tin germanide (SnGe2) (#44) by MACE-MPA-0 (machine-learned potential) -> formation energy 0.0 eV per atom
zinc beryllium telluride (ZnBe3Te4) (#215), (331)-oriented surface by DFT (r2SCAN) -> E_surf 0.5 J m⁻²
amorphous Zr67Hf25Si8 oxide by r²SCAN+rVV10 (remark: a learned potential made the glass) -> mass density 6.36 g/cm3
rutile SnO2 (P42/mnm), -2.4% biaxial strain in the (100) plane by DFT (r2SCAN) -> min. optical phonon freq. at Γ (imag. as negative) 121.1 1/cm
Y-Sc-Sn compound Y3ScSn2 (#72) by DFT (r2SCAN) -> Y-4d N(EF) per eV per Y atom 0.78, Sc-3d N(EF) per eV per Sc atom 0.70, Sn-5s N(EF) per eV per Sn atom 0.006, Sn-5p N(EF) per eV per Sn atom 0.22
TaSe4 (P4/mcc) by r²SCAN+rVV10 -> ρ 7.37 g/cm3, energy relative to competing phases 41 meV per atom, cohesive energy Ec 4.40 eV per atom, Fermi-level density of states 0.23 per eV per atom
Tm3CoSi2 (Pnma) by DFT (r2SCAN) -> formation energy -0.7 eV per atom
SrThP2S8 (P42/mbc), at 300 K by r²SCAN+rVV10 -> median mean free path of heat carriers 84 nm, median heat-carrier speed 2.1 km s⁻¹, thermal-conductivity-weighted median phonon lifetime 31 ps
La-Ir-Ni compound La2Ir2Ni (#71) by DFT (r2SCAN) -> atomic volume 21 Å³ per atom
Ni-Al-Ga compound NiAlGa (#38) by hybrid DFT (HSE06) -> calculated E_gap 0.0 eV
tin iodide (SnI2) (#12) by rVV10 -> atomic volume 39 Å³ per atom
SrY2Si3O10 (P-1), Mg on Y's site, site 2i at 0.34 0.24 0.69, in the growth that favours it most by r²SCAN with HSE06 band edges (remark: further charges may be stable) -> defect formation energy at the valence band maximum (q = 0) 1.46 eV, defect formation energy at the valence band maximum (q = -1) 3.33 eV
Ti2Fe2Ir2ZnAl (P-4m2), 193Ir Mössbauer spectrum by DFT (r2SCAN) -> Ir isomer shift relative to Ir metal 0.97 mm/s
La3AcO4Cl4 (#25) by PBEsol ΔSCF, scaled to measurement -> estimated position of the lowest-energy 4f–5d absorption of trivalent cerium 3.96 eV
MgMn5Cr(PO4)6 (#1) by r²SCAN+U -> ρ 3.41 g/cm3
Ta-Ir compound Ta3Ir (#223) by DFT (r2SCAN) -> 5d-projected electron count per Ta site in the occupied bands 4.0, band center ε_5d − EF of occupied Ta states -2.65 eV, 5d-projected electron count per Ir site in the occupied bands 7.8, band center ε_5d − EF of occupied Ir states -3.76 eV
C10H8N2O (#2) by r²SCAN+rVV10 -> mean Bader basin volume V_Bader of C 9.8 Å^3, mean Bader basin volume V_Bader of H 6.0 Å^3, mean Bader basin volume V_Bader of O 14.0 Å^3, mean Bader basin volume V_Bader of N 22.3 Å^3
Sr-Zn-Al compound Sr2ZnAl2 (#12) by DFT (r2SCAN) -> hyperbolic window width 0.00 eV, mean imaginary part of the interband dielectric function from 800 to 2500 nm 30
WC-type VN (P-6m2) by DFT (r2SCAN) -> ρ 6.36 g/cm3, cohesive energy Ec 6.09 eV per atom, Fermi-level density of states 0.102 per eV per atom; vs measured: VN (NaCl type, Fm-3m): cohesive energy 6.24 eV per atom; VN (face-centred cubic, Fm-3m): density 6.1 g/cm³
CaO(100) with a NbAu2(10-11) overlayer by r²SCAN+rVV10 -> closest atomic contact across the interface 2.00 Å, interface dipole potential 2.80 eV
calcium cobalt antimonide (CaCoSb2) (#129), (100)-oriented surface, d_slab = 8.5 Å by HISS -> D(E) averaged from about 0.2 eV below to about 0.2 eV above EF 0.273 states/eV per atom, spin polarization P close to the Fermi level -5.96 %, largest single-site spin moment (m_max) 2.002 μB
Hf-Ti-Al compound Hf2Ti2Al3 (#191) by HISS -> min. optical phonon freq. at Γ (imag. as negative) 119.7 1/cm
Ca-In compound CaIn2 (#194) by DFT (r2SCAN) -> DOS(EF) 0.12 per eV per atom
Rb2FeGeF6 (#71) by r²SCAN+U -> Rb-site Vzz -0.53 ×10²¹ V/m², Rb quadrupolar asymmetry parameter ηQ 0.03, abs(CQ) for Rb 1.70 MHz, highest Rb NQR frequency 0.851 MHz, Fe-site Vzz 20.4 ×10²¹ V/m², Fe quadrupolar asymmetry parameter ηQ 0.10
Co-Pt-Pd compound CoPt6Pd5 (#65) by DFT-PBEsol -> ρ 16.84 g/cm3, mean NN distance 2.697 Å, lattice constant a 3.850 Å, b-axis length 11.61 Å, lattice constant c 7.774 Å, Pd-site bond length averaged over the 12 nearest neighbours 2.743 Å
B1 PbSe, substitutional Bi impurity at the Pb site by r²SCAN+rVV10 with HSE06 band edges (remark: further charges may be stable) -> donor level (+/0) above Ev 0.72 eV, donor level (+/0) below Ec 0.00 eV
magnesium indium antimonide (Mg8In2Sb) (#12) by DFT (r2SCAN) -> Fermi-level DOS including spin-orbit effects 0.40 per eV per atom
non-crystalline Sn0.05Ge0.26As0.19Te0.5 by r²SCAN+rVV10 (remark: a learned potential made the glass) -> mass density 5.351 g/cm3, modulus of elasticity 24.262 GPa, average atomic coordination 2.833, average distance between bonded atoms 2.660 Å, energy of formation ΔEf 0.048 eV per atom
manganese platinum oxide (MnPtO4) (#14) by r²SCAN+U -> effective mass mn* for electrons 18° away from the c axis 0.76 m_e, conduction-band effective mass along b 0.83 m_e, me* at 18° from the (100) plane normal 2.5 m_e
PbGe2SSeTe (I4mm) by GAM -> calculated lowest direct bandgap 1.017 eV
cesium potassium zinc antimonide (CsK3ZnSb2) (#194) by r²SCAN+rVV10 -> shortest Zn–Sb distance 2.48 Å, shortest K–Sb distance 3.52 Å, shortest Cs–Zn distance 3.54 Å, dNN(K–K) 3.90 Å
SiC (#136), carriers: electrons by a thermal average over PBEsol's bands (fitted to HSE06's) -> m*_cond (electrons, HSE06 bands) 0.356 m_e